{"formula": "ScInN2", "sg": "P4/mmm", "case": "(110) surface, 11.4 Å film", "xc": "r2SCAN+rVV10", "surface ionisation energy [eV]": 3.9}
{"formula": "Si3GeSn2", "sg": "P3m1, no. 156", "case": "(11-20) surface, 6.1 Å film, hydrogen-capped", "xc": "PBEsol", "surface ionisation energy [eV]": 4.8}
{"formula": "ScBiSb2Te6", "case": "sheet", "xc": "PBE", "remark": "doubtful", "ionisation energy [eV]": 4.9}
{"formula": "alpha-PbF2", "sg": "Pnma", "case": "(010) surface, 3.9 Å film", "xc": "PBE", "surface ionisation energy [eV]": 7.0}
{"formula": "2H-AlP", "case": "(10-10) surface, 6.7 Å film", "xc": "PBE", "surface ionisation energy [eV]": 5.8}
{"formula": "GaBO2S", "sg": "Ima2", "case": "(010) surface, 18.0 Å film", "xc": "PBEsol", "surface ionisation energy [eV]": 6.2}
{"formula": "SbP", "case": "free-standing 2D crystal", "xc": "HSE06@PBE", "remark": "doubtful: the step to a band edge, which was taken from another method's bands, may not hold here", "ionisation energy [eV]": 4.2}
{"formula": "HfSnSeS3", "case": "sheet, +2% uniaxial strain along a shortest lattice vector", "xc": "HSE06", "ionisation energy [eV]": 6.9}
{"formula": "rock-salt PbSe", "sg": "Fm-3m, no. 225", "case": "(110) surface, 13.2 Å film", "xc": "HSE06", "surface ionisation energy [eV]": 5.0}
{"formula": "Ti2N2O", "sg": "Cmc21, no. 36", "case": "(010) surface, 6.0 Å film", "xc": "PBEsol", "surface ionisation energy [eV]": 4.8}
{"formula": "Li3Na3Cl4I2", "sg": "P2/m, no. 10", "case": "(110) surface, 10.4 Å film", "xc": "PBE", "surface ionisation energy [eV]": 5.7}
{"formula": "β-GaSe", "sg": "P63/mmc, no. 194", "case": "free-standing 2D crystal, 2 layers", "xc": "PBE0@PBE", "surface ionisation energy [eV]": 6.2, "experiment": "GaSe (P-6m2): surface ionisation energy = 5.4 eV (ultraviolet photoemission in ultrahigh vacuum)"}